Tables give the first ionization energy of scandium (Sc) as 6.56 eV. In the gas phase, molybdenum (Mo) has a first ionization energy of 7.09 eV as a free atom. Bk has a first ionization energy of 6.20 eV. The first ionization energy of titanium (Ti) is 6.83 eV. What is the first ionization energy of plutonium (Pu)? It is 6.03 eV. For argon (Ar), the first ionization energy is 15.76 eV.